Calculated properties

Task: estimate the DFT (PBE) result for D022 TaAl3 (space group I4/mmm).
Answer: density of states within about 0.2 eV of the Fermi level 0.165 states/eV per atom and mean Fermi velocity 3.443 10⁵ m/s

Q: What does r2SCAN+rVV10 give for MoSc2O6 (space group P312, No. 149)?
A: The density is 4.51 g/cm³ and the cohesive energy is 6.57 eV/atom.

Q: What does the study of a defect (r2SCAN+rVV10, against HSE06's band edges, with one trapped carrier's self-interaction removed) give for the hydrogen interstitial (H(i)) in Ca3Sb2 (space group Pnma, No. 62)?
A: The defect's formation energy in mid-gap, under the growth that favours it is 0.16 eV.

Q: What does DFT (PBEsol) give for Zn2MgO3 (space group P3m1, No. 156) ([0001] axis strained uniaxially by +0.5%)?
A: The transverse speed of sound in a polycrystal is 2.945 km/s and the elastic Debye temperature is 433.3 K.

Q: What does DFT (r2SCAN) give for LiLuTi2O6 (space group R3)?
A: The density is 5.75 g/cm³ and the cohesive energy is 6.53 eV/atom.

Task: estimate the DFT (PBEsol) result for BeCdMgS3 (space group P3m1, No. 156).
Answer: volume 20.3 Å³/atom

Task: estimate the SevenNet-l3i5 (machine-learned potential) result for wurtzite SiGe ((0001) biaxial strain, ε = +2.4%).
Answer: energy relative to the unstrained cell 11.45 meV/atom and mean in-plane stress, positive in tension 3.330 GPa

Task: estimate the DFT (PBEsol) result for Co(001) surface (space group Fm-3m, No. 225) (6.9 Å thick film).
Answer: mean distance to the nearest neighbour 2.405 Å, distance between the film's outermost nuclei 5.101 Å and shortest distance between two atoms 2.405 Å

Q: What does hybrid DFT (HSE06) give for 2H-MoSe2?
A: The theoretical least direct gap is 1.88 eV.
Experiment gives it a smallest direct gap of 1.6 eV (2H).

Q: What does DFT (r2SCAN) give for Rh2Fe4Y (space group P4_2/mnm, No. 136)?
A: The largest atomic moment is 3.04 μB, the magnetisation is 1.34 T, the size of the spin polarisation at Fermi level is 41 % and the lead of parallel spins over the best other order is 11.2 meV per magnetic atom.

Q: What does hybrid DFT (HSE06) give for Ir2YK3O9 (space group P-3m1, No. 164)?
A: The volume is 13.1 Å³/atom.

Q: What does DFT (r2SCAN) give for RaAg2Tl (space group Pmma)?
A: The volume is 29.1 Å³/atom.

Task: estimate the r2SCAN+rVV10 result for RbAu2 (space group P6/mmm).
Answer: magnetic moment 0.00 μB/atom

Task: estimate the SevenNet-l3i5 (machine-learned potential) result for AlCuAg2 (space group I-4m2, No. 119) (remark: without LO-TO splitting).
Answer: highest zone-center phonon 184 cm-1

Task: estimate the DFT (PBE) result for AlInSb2 (space group P-4m2).
Answer: bulk modulus 43 GPa

Task: estimate the DFT (PBEsol) result for α-quartz SiO2 (space group P3121) (at 4 GPa).
Answer: lowest optical phonon at the zone centre (negative if imaginary) 140.6 cm⁻¹, mean lattice thermal conductivity at 300 K 10.09 W/(m K), lattice thermal conductivity across the c axis at 300 K 6.939 W/(m K), lattice thermal conductivity along the c axis at 300 K 16.39 W/(m K) and mean lattice thermal conductivity at 300 K with a single isotope of each element 10.12 W/(m K)
In the lab, SiO2 (alpha-quartz, P3121) at ambient pressure shows a thermal conductivity of 7.69 W/(m K) (polycrystal, 298 K). In the lab, SiO2 (quartz, P3121) at ambient pressure shows a thermal conductivity of 6.69 W/(m K) (single crystal, in the basal plane, approximate value). In the lab, SiO2 (α-quartz, P3121) at ambient pressure shows a thermal conductivity of 10.7 W/(m K) (single crystal, along c, 323 K).

Q: What does DFT (PBEsol) give for PdRuSc2 (space group Fm-3m, No. 225)?
A: The resistivity at 300 K is 5.0 μΩ cm.

Q: What does rVV10 give for InScN2 (space group P4/nmm, No. 129) (remark: doubtful: it includes the strain energy of another functional's geometry)?
A: The formation energy is -0.87 eV/atom.

Q: What does DFT (r2SCAN) give for CsCl-type ZnNd?
A: The volume is 24.7 Å³/atom.
Experiment gives it a volume of 24.45 Å³/atom (diffraction).

Task: estimate the hybrid DFT (HSE06) result for thortveitite-type Sc2Ge2O7 (space group C2/m, No. 12).
Answer: theoretical least direct gap 6.36 eV

Task: estimate the r2SCAN+rVV10 result for HgRb2S2 (space group Pa-3, No. 205).
Answer: formation energy -0.92 eV/atom

Task: estimate the DFT (PBEsol) result for LiAu2Al2 (space group P-3m1).
Answer: phonon-limited resistivity at 300 K along the best direction 7.25 μΩ cm, ratio of the highest to the lowest resistivity by direction 1.14, phonon-limited resistivity at 77 K by Ziman's formula 1.23 μΩ cm, rise of the phonon-limited resistivity with temperature at 300 K 0.376 % per K, Drude lifetime of the electrons at 300 K 17.6 fs and plasma energy in PBEsol 5.95 eV

Task: estimate the DFT (PBEsol) result for 2H-AlCuO2 (remark: without LO-TO splitting).
Answer: highest zone-center phonon 839 cm-1
Experiment gives AlCuO2 (rhombohedral delafossite, R-3m) a highest zone-centre phonon of 767.2 cm⁻¹ (Raman spectroscopy).

Task: estimate the r2SCAN+rVV10 result for BaPoO3 (space group R3c, No. 161).
Answer: density 7.65 g/cm³, energy above competing phases -53 meV/atom and cohesive energy 4.68 eV/atom